| Compound | Space group | Case | Functional | Remark | Result | measured |
|---|---|---|---|---|---|---|
| Mo2B/AlN(0001) | - | - | r2SCAN meta-GGA | - | interfacial energy γ 3.01 J m⁻² | - |
| Bi2 Cs3 K2 Rb1 | P3m1 | - | r²SCAN+rVV10 | - | E_above_hull 20 meV per atom; cohesive energy E_c 1.79 eV/atom; volumetric mass density 4.01 g/cc; formation energy with SOC -0.518 eV/atom | - |
| Li1 Pa1 S4 Y1 | Imma | - | r²SCAN+rVV10 | - | effective density of states for holes at T = 300 K 4.9e+20 cm⁻³; ΔE to next VB (same spin) 0.05 eV; ΔE to VB top of opposite spin 2.31 eV | - |
| As1 Rh5 Sn1 | P4/mmm | - | r2SCAN meta-GGA | - | reflectance trough wavelength 740 nm; dip reflectivity R_dip 57 % | - |
| Cd1 Hf2 N1 | P63/mmc | - | r2SCAN meta-GGA | - | volumetric mass density 11.97 g/cc; E_hull (compound itself excluded from the hull) 9 meV per atom; cohesive energy E_c 5.66 eV/atom; total density of states (TDOS) at E_F 0.33 per eV per atom | - |
| alpha-zirconium oxyphosphate | C2/m | free carriers (electrons) | r²SCAN + spin-orbit coupling | - | thermopower at 600 K for a doping level of 1e+18 cm⁻³ -707 μV K⁻¹; thermopower at 600 K for a doping level of 1e+19 cm⁻³ -508 μV K⁻¹; thermopower at 600 K for a doping level of 1e+20 cm⁻³ -310 μV K⁻¹; thermopower at 600 K for a doping level of 1e+21 cm⁻³ -118 μV K⁻¹ | - |
| Nb2 Pb1 | I4/mmm | - | HSE06 hybrid DFT | - | density of electronic states g(E) within roughly 0.2 eV on either side of the Fermi level 0.304 states/eV per atom; ⟨v_F⟩ 5.600 10⁵ m/s; G_VRH 83.36 GPa; VRH Young's modulus 212.6 GPa; elastic modulus C11 250.6 GPa; elastic modulus C12 118.4 GPa | - |
| Cl7 Co1 Cs3 | P21/c | - | r²SCAN+U+rVV10 | - | hole effective mass m_h* at 8° from [100] 4.8 m0; hole mass 8° off the ab-plane normal 5.7 m0; hole effective mass along [010] 6.6 m0 | - |
| In1 La3 O6 | Cmc21 | Pr_La, 4a position (0, 0.1, 0), optimal growth conditions for forming this defect | r²SCAN with HSE06 band edges | further charges may be stable | formation energy in the 0 charge state with the Fermi level at the valence band maximum -0.03 eV | - |
| CaFe(SO4)2 | C2/m | - | HSE06 hybrid DFT | - | largest magnitude of the magnetisation integrated over one Fe-centred atomic sphere 3.51 μB | - |
| HfO2 | C2/m | - | r²SCAN shifted to the HSE06 gap | - | long-wavelength limit of the optical refractive index n_∞ 1.90; ε_∞ 3.61; refractive index n (λ = 589 nm) 1.93; Δn(λ → ∞) 0.062; birefringence value (Δn) at λ = 589 nm 0.065; constringence 47 | HfO2 (phase not stated): refractive index = 1.95 (infrared), electronic permittivity = 4 (refractive index squared) |
| TlIrOsO6 | Imma | - | r2SCAN meta-GGA | - | first-neighbor distance r(Os–O) 1.87 Å; first-neighbor distance r(Ir–O) 1.92 Å; first-neighbor distance r(Tl–O) 2.79 Å | - |
| YCo2Mg3 | P6/mmm | - | DFT (PBEsol) | - | atomic volume 18.0 Å³/atom | - |
| ScNiBi(110) [F-43m]/Ca2Si(011) [Pnma] | - | - | r²SCAN+rVV10 with HSE06 band edges | - | band offset VBM(ScNiBi) − VBM(Ca2Si) 0.359 eV; band offset CBM(ScNiBi) − CBM(Ca2Si) -0.113 eV | - |
| Ca1 Fe1 O7 P2 | P-1 | - | HSE06 hybrid DFT | - | largest magnitude of the magnetisation integrated over one Fe-centred atomic sphere 3.51 μB | - |
| Cd5 Hg2 S6 Se1 | Imm2 | neutral S_Hg (next to 4 S), 28-atom simulation cell | r2SCAN meta-GGA | doubtful: the cell, or its vacuum, may be too small for this result | mean outward displacement of first-shell atoms from the defect site -0.099 Å; largest host-atom relaxation distance 1.397 Å | - |
| ferroelectric lithium metatantalate | - | +3% uniaxial deformation along [0001] | DD-PBE0 | - | calculated energy band gap 5.75 eV | unstrained LiTaO3 (R3c): band gap = 4.53 eV (powder, diffuse reflectance) |
| FeNiSi2 | P4/mmm | - | MACE-MPA-0 (machine-learned potential) | - | heat of formation -0.38 eV/atom | - |
| C12H9Ag3As2N2O12 | P-1 | - | r²SCAN+rVV10 | - | shear elastic modulus 7.6 GPa; Young's modulus E 20.9 GPa; Poisson's ratio 0.37; volumetric mass density 3.16 g/cc; bulk modulus 25.3 GPa; universal elastic anisotropy index 4.1 | - |
| Al11 Ir1 La1 | C2/m | - | r2SCAN meta-GGA | - | ε′(633 nm) -22; ε_2 at 633 nm 31 | - |
| C13H4O2S5 | P-1 | - | HSE06 hybrid DFT | - | calculated E_g^dir 1.43 eV; calculated band gap in the presence of spin-orbit coupling 1.41 eV | - |
| Al10 Mo1 Nb2 Pt2 W1 | Fmm2 | at p = 5 GPa | r2SCAN meta-GGA | - | atomic volume 14.8 Å³/atom | - |
| Fe2 Ga1 O6 V1 | R3 | - | HSE06 hybrid DFT | - | maximum local magnetic moment 3.99 μB; magnetisation μ_0M 0.93 T; lowest energy among non-FM spin configurations, referenced to FM -97 meV per magnetic atom | - |
| Gd5 Rh3 | P63/mcm | - | r2SCAN meta-GGA | - | rhodium site moment -0.16 μB | - |
| ZnSc9N10 | R3m | - | r2SCAN meta-GGA | the magnetic order is undecided | net magnetic moment μ 0.03 μB per atom | - |
| Au2 Rh1 Ta1 | P4/mmm | - | DFT-LDA | - | density of electronic states g(E) within roughly 0.2 eV on either side of the Fermi level 1.136 states/eV per atom; ⟨v_F⟩ 2.698 10⁵ m/s | - |
| HfZrO4 (hafnium zirconate) | Cmmm | - | r2SCAN meta-GGA | - | ∂P_a/∂T at constant strain at 300 K 1.7 MPa/K; compressive thermal stress along b per unit temperature rise in a fixed cell at 300 K 1.9 MPa/K; thermal pressure coefficient along the c axis at 300 K 3.2 MPa/K | - |
| Cu1 Mn1 Rh1 Sn1 | F-43m | - | r2SCAN meta-GGA | - | absolute value of the spin moment μ_S at the Mn site (SOC included) 3.97 μB; absolute value of the spin moment μ_S at the Rh site (SOC included) 0.15 μB; total spin moment M_spin with spin–orbit coupling (SOC) 4.13 μB per formula unit | - |
| P2 S6 Sn1 | R3 | - | r²SCAN, corrected for spin-orbit coupling | - | heat of formation -0.36 eV/atom | - |
| Al1 Cu2 Ga1 Te4 | I-4 | - | r2SCAN meta-GGA | - | atomic volume 27.4 Å³/atom | - |
| ZrO2 (zirconium oxide) | Pnma | - | r2SCAN meta-GGA | - | electron mass parallel to the c-axis 0.81 m0; electron effective mass along b 1.4 m0; electron effective mass m_e* along the a direction 1.6 m0 | - |
| Se3 Sn1 | P21/m | - | r²SCAN+rVV10 | - | shortest Se–Se distance 2.22 Å; first-neighbor distance r(Sn–Se) 2.80 Å | - |